Simulation summary

Compound  Space group  Case  expt.  Method  Volume [Å³ per atom]
AlB2-type YB₂  -  -3.6% biaxial strain parallel to (0001)  unstrained YB2 (P6/mmm): volume = 11.98 Å³/atom (diffraction)  WC  11
K₄S₃Cl₂  Pnma  -  -  r2SCAN+rVV10  28
U₂VO₇(PO₄)  I4̄m2  -  -  r2SCAN meta-GGA  19
L12 Pt3In  Pm-3m  -  volume = 15.86 Å³/atom (diffraction)  GGA-PBEsol  16
Zr8TiO  C2/m  -  -  r2SCAN meta-GGA  21
RbIr₂O₆  Fd3̄m  -  -  GGA-PBE  15
ordered Ge₀.₂₅Si₀.₇₅  P4̄m2  -  -  GFN1-xTB (tight binding)  23
TiPdGe  F4̄3m  under 10 GPa  TiPdGe (P-62m) at ambient pressure: volume = 15.52 Å³/atom (293 K, diffraction)  PET-OMat-S+D3(BJ) (machine-learned potential)  16
NaSnF₃  R3̄  -  -  r2SCAN+rVV10  18
AlSbO3  R3m  -  -  r2SCAN+rVV10  11
LuOs₃B₂  P6/mmm  -  volume = 13.16 Å³/atom (diffraction)  r2SCAN meta-GGA  13
Mo₂PH  P6₃/mmc  -  -  r2SCAN meta-GGA  11
GaSCl  Pca2₁  -  -  GGA-PBE  29
K₂PdI₄  P4/mmm  -  -  r2SCAN+rVV10  41
LiSc₂O₃  C2/m  -  -  r2SCAN meta-GGA  10
RbP  P2₁2₁2₁  -  -  LAK  31